Experimental results

As measured, Cs2(UO2)2(SO4)3 (P-421m, 46 atoms per cell, X-ray diffraction) is found to have a unit cell volume of 752.4 Å³. SmPtMg (P-62m, 9 atoms per cell, X-ray diffraction) was studied experimentally, and its unit cell volume equals 196.4 Å³. SrCoO3 (cubic perovskite, Pm-3m, Z = 1, single crystal, high-pressure synthesis) was studied experimentally, and its unit cell volume equals 56.13 Å³. As measured, NaSbO3 (R-3, hexagonal axes, Z = 6, X-ray diffraction) is found to have a unit cell volume of 387.7 Å³. Y11Co4In9 (Cmmm, 48 atoms per cell, 295 K, powder X-ray diffraction) was studied experimentally, and its unit cell volume equals 1126 Å³. C8H3B2Br4MnO3 (P-1, 42 atoms per cell, 173 K, diffraction) was studied experimentally, and its unit cell volume equals 732.3 Å³. SrVO3 (cubic perovskite, Pm-3m, Z = 1) was studied experimentally, and its unit cell volume equals 56.62 Å³. As measured, CoCs3Cl5 (tetragonal, I4/mcm, 36 atoms per cell) is found to have a unit cell volume of 1237 Å³. As measured, Ga7Pd3 (Im-3m, 40 atoms per cell) is found to have a unit cell volume of 674.9 Å³. U3Si2 (tetragonal, P4/mbm, Z = 2, X-ray diffraction) was studied experimentally, and its unit cell volume equals 208.3 Å³. U2RhIn8 (tetragonal Ho2CoGa8-type, P4/mmm, Z = 1, single crystal X-ray diffraction) was studied experimentally, and its unit cell volume equals 254.3 Å³. YPd3S4 (cubic NaPt3O4 type, Pm-3n, Z = 2, 300 K, powder XRD) was studied experimentally, and its unit cell volume equals 293 Å³.